DFT results

formula	space group	case	functional	calculated band-gap energy [eV]	measured
Cu2WO4	Fmm2	-	DD-r²SCANH with spin-orbit coupling	1.4	Cu2WO4 (P1): band gap 1.97 eV (powder, diffuse reflectance)
Ir3Si	Pm-3m	-	DFT-PBE	0.0	-
TlGaO2	R32	-	hybrid DFT (HSE06)	3.4	-
ScAl2N3	P3m1	-	PBE0	5.0	-
Ba2NF	Pmmn	-	hybrid DFT (HSE06)	1.4	-
AlBN2	R3m	(0001) plane strained biaxially by -1.6%	HSE06@PBE	4.3	-
cubic lithium sulphide	-	biaxially strained by +3% in the (110) plane, cell otherwise fixed	HSE06@PBE	4.3	-
Rb2NbVO6	P2_1/m	-	DFT (r2SCAN)	2.7	-
B2 ScRu(110) surface	Pm-3m	6.7 Å thick film	DFT-PBEsol	0.0	-
Cs3Y2PdSb3	Pmmn	-	hybrid DFT (HSE06)	1.3	-
KIF6	Fm-3m	-	DFT-PBE	4.2	-
SnGe3O8	Immm	-	HSE06@PBE	3.0	-
europium trihydride	Fm-3m	-	DFT (r2SCAN)	0.0	-
Fe2CoRh	Fm-3m	-	DFT-PBE	0.0	-
AgBi2O2I3	P4/nmm	-	r²SCAN+rVV10	0.9	-
Sr2Cd	I4/mmm	-	DFT (r2SCAN)	0.0	-